Compound  Symmetry  System  Method  Result  measured
holmium nitride (HoN)  Fm-3m, no. 225  -  r2SCAN  isochoric heat capacity (50 K) 9.0 J/(mol K); isochoric heat capacity (100 K) 21.0 J/(mol K); isochoric heat capacity (200 K) 35.4 J/(mol K); isochoric heat capacity (298 K) 41.8 J/(mol K); isochoric heat capacity (600 K) 47.6 J/(mol K); isochoric heat capacity (1000 K) 49.0 J/(mol K)  -
nickel iodide (NiI3)  R-3, no. 148  -  PBEsol+DMFT  electronic heat capacity coefficient γ 24.760 mJ/(mol K²)  -
scandium sulfide (Sc2S3)  Immm, no. 71  -  r2SCAN  lowest optical phonon at the zone centre (negative if imaginary) 129.2 cm⁻¹; mean linear thermal expansion coefficient at 300 K 9.247 10⁻⁶/K; mean Grüneisen parameter at 300 K 0.990; heat capacity at constant pressure at 300 K 112.85 J/(mol K); entropy at 298.15 K 131.45 J/(mol K)  Sc2S3 (Fddd): standard entropy 29.5 cal/(mol K) (298 K)
hollandite-type KCr4O8  -  -  r2SCAN  energy above hull 0.0 meV/atom; cohesive energy 5.16 eV/atom; states at Fermi level 0.24 per eV per atom; unenhanced Sommerfeld coefficient 7.4 mJ/(mol K²); density 4.47 g/cm³  -
scandium manganese tin carbide (Sc2Mn2Sn2C)  C2/m, no. 12  -  r2SCAN  energy above hull 38 meV/atom; cohesive energy 4.53 eV/atom; states at Fermi level 0.37 per eV per atom; unenhanced Sommerfeld coefficient 6.16 mJ/(mol K²); density 5.97 g/cm³; formation energy with spin-orbit coupling -0.436 eV/atom  -
monazite LaCrO4  -  -  r²SCAN+U  vibrational entropy (50 K) 10.8 J/(mol K); vibrational entropy (100 K) 37.8 J/(mol K); vibrational entropy (200 K) 90.0 J/(mol K); vibrational entropy (298 K) 132.0 J/(mol K); vibrational entropy (600 K) 220.8 J/(mol K); vibrational entropy (1000 K) 292.8 J/(mol K)  -
Ta6MnIn  Pm-3  -  r2SCAN  energy above hull 67 meV/atom; cohesive energy 6.64 eV/atom; states at Fermi level 0.62 per eV per atom; unenhanced Sommerfeld coefficient 11.60 mJ/(mol K²); density 14.63 g/cm³; formation energy with spin-orbit coupling 0.027 eV/atom  -
Ta-Mn-Pd compound TaMnPd14  P4/mmm, no. 123  -  r2SCAN  energy above hull 27 meV/atom; cohesive energy 4.54 eV/atom; states at Fermi level 0.78 per eV per atom; unenhanced Sommerfeld coefficient 29.3 mJ/(mol K²); density 11.94 g/cm³; formation energy with spin-orbit coupling -0.255 eV/atom  -
Sr-Mg-In-Ga compound Sr2MgIn3Ga4  P-4m2, no. 115  -  r2SCAN  energy above hull 34 meV/atom; cohesive energy 2.81 eV/atom; states at Fermi level 0.26 per eV per atom; unenhanced Sommerfeld coefficient 6.1 mJ/(mol K²); density 5.56 g/cm³  -
niobium selenide (Nb7Se12)  C2/m, no. 12  -  r²SCAN+rVV10  energy above hull 11 meV/atom; cohesive energy 5.23 eV/atom; states at Fermi level 0.48 per eV per atom; unenhanced Sommerfeld coefficient 21.5 mJ/(mol K²); density 6.53 g/cm³  -
Nb-Co-Ni compound Nb2CoNi3  Cmmm, no. 65  -  PBEsol+DMFT  electronic heat capacity coefficient γ 21.012 mJ/(mol K²)  -
thallium thulium selenide (TlTmSe2)  R-3m, no. 166  -  r²SCAN+rVV10  vibrational entropy (50 K) 38.0 J/(mol K); vibrational entropy (100 K) 85.2 J/(mol K); vibrational entropy (200 K) 146.8 J/(mol K); vibrational entropy (298 K) 185.2 J/(mol K); vibrational entropy (600 K) 254.0 J/(mol K); vibrational entropy (1000 K) 304.8 J/(mol K)  -
TiSSe  P6_3mc, no. 186  -  PBEsol+DMFT  electronic heat capacity coefficient γ 1.458 mJ/(mol K²)  -
MgSO4  I4_1/amd, no. 141  -  PET-OMAD-S (machine-learned potential)  lowest optical phonon at the zone centre (negative if imaginary) 89.46 cm⁻¹; mean linear thermal expansion coefficient at 300 K 15.41 10⁻⁶/K; thermal expansion coefficient across the c axis at 300 K 20.17 10⁻⁶/K; thermal expansion coefficient along the c axis at 300 K 5.905 10⁻⁶/K; mean Grüneisen parameter at 300 K 1.491; heat capacity at constant pressure at 300 K 100.44 J/(mol K)  MgSO4 (Cmcm): linear thermal expansion coefficient 12.5 10⁻⁶/K (300 K, neutron powder diffraction), linear thermal expansion coefficient 24.3 10⁻⁶/K (along c, 300 K, neutron powder diffraction); MgSO4 (phase not stated): heat capacity 96.5 J/(mol K) (298 K)
strontium nickel bismuth oxide (Sr2NiBiO6)  I4/mmm, no. 139  -  PBEsol+DMFT  electronic heat capacity coefficient γ 3.89 mJ/(mol K²)  -
BaRu2S4O2  C2, no. 5  on the lattice of CaRu2S4O2  PBEsol+DMFT  electronic heat capacity coefficient γ 5.265 mJ/(mol K²)  -